DFT results

Compound	Symmetry	Case	Theory	Remark	Result	measured
C12H10Eu2O16	P-1	-	r2SCAN+rVV10	-	E<sub>form</sub> -1.19 eV/atom	-
HfRhIrGa	I-4m2	-	r²SCAN	-	EFG asymmetry parameter η at the Hf site 0.00; main component V<sub>zz</sub> of the EFG tensor at Rh 2.90 ×10²¹ V/m²; EFG asymmetry parameter η at the Rh site 0.00	-
Hf<sub>2</sub>CuGe<sub>2</sub>	C2/m	-	r²SCAN	-	ρλ along the worst axis 21.9 ×10⁻¹⁶ Ω m²	-
Mg2Rh5GeB2	P4/mbm	-	r²SCAN	-	cell volume per atom 12.7 A^3/atom	volume 12.61 Å³/atom (diffraction)
Be2Sn3Se3S3Cl4	P-1	-	r²SCAN	-	cell volume per atom 28.0 A^3/atom	-
LaNiPdSnSb	P4/nmm	-	r²SCAN	-	CIELAB lightness L* 72; CIELAB a* -2; CIELAB yellow-blue coordinate b* 6; C* (CIELAB color) 6	-
UAu2Sn	R-3m	Ga substituting for Sn, 1 in 8	LDA	-	D(E) averaged from about 0.4 eV below to about 0.4 eV above E<sub>F</sub> 1.883 states/eV per atom; total spin moment per cell 0.000 μ_B; highest spin moment of any atom 1.966 μ_B	-
Lu<sub>2</sub>Ta<sub>2</sub>O<sub>7</sub>	Fd-3m	-	r²SCAN	-	density of states at the Fermi level with spin-orbit coupling 0.09 per eV per atom; atomization energy per atom with SOC 7.23 eV/atom	-
C15 NpFe<sub>2</sub>	Fd-3m	-	r²SCAN	-	wavelength at the reflectance minimum 450 nm; reflectance at the local minimum of the reflection spectrum 55 %	-
MgTa<sub>2</sub>S<sub>4</sub>	Imm2	600 K	r²SCAN	-	frequency below which phonons contribute 50% of κ<sub>L</sub> in 100 nm grains 89 cm-1; frequency below which phonons contribute 90% of κ<sub>L</sub> in 100 nm grains 131 cm-1	-
UCoGa	P-62m	-	SevenNet-l3i5 (machine-learned potential)	-	second-order elastic constant C<sub>11</sub> 105.5 GPa; second-order elastic constant C<sub>12</sub> 128.1 GPa; second-order elastic constant C<sub>13</sub> 121.9 GPa; second-order elastic constant C<sub>33</sub> 215.7 GPa; second-order elastic constant C<sub>44</sub> 39.47 GPa	-
Sc2C	P-3m1	Fe substituting for Sc, 1 in 18	MACE-MPA-0 (machine-learned potential)	-	substitutional energy 1.08 eV	-
Mg3Ca	Pm-3m	on the lattice of Mg3Y	PBEsol	-	frequency of the lowest Γ-point optical mode (negative values denote imaginary frequencies) 157.8 cm-1; electron-phonon coupling constant λ 0.275; electron MFP at 300 K 13.89 nm	-
Zn<sub>3</sub>Sb<sub>4</sub>O<sub>6</sub>F<sub>6</sub>	I-43m	(3 1 0)-oriented surface, terminated by O (out of O<sub>2</sub>F<sub>2</sub>), with Sb, Sb, OF<sub>2</sub> (out of O<sub>2</sub>F<sub>2</sub>), ZnO<sub>2</sub>, O<sub>2</sub>F (out of O<sub>2</sub>F<sub>2</sub>) and Sb beneath, from the bulk band edges	HSE06	-	valence band maximum below the vacuum level 7.76 eV	-
NiSi	Pmmn	at 600 K	r²SCAN	metallic, and in good metals electrons carry most of the heat; by r2SCAN, their part is 76 W/(m K) at 300 K; the lattice part leaves out scattering by electrons, so may be too high	grain-interior phonon thermal conductivity parallel to a at 100 nm grain size 4.5 W/(m K); lattice contribution to the thermal conductivity along b within one grain of size 100 nm 5.2 W/(m K); single-grain lattice thermal conductivity κ<sub>l</sub> (c axis, 100 nm grain) 6.4 W/(m K)	-
CdS(0001) contacted by Zr<sub>2</sub>Rh	-	-	r2SCAN with HSE06 band edges	this method failed its lab check	Schottky barrier to the conduction band -0.41 eV; Schottky barrier to the valence band 2.58 eV	-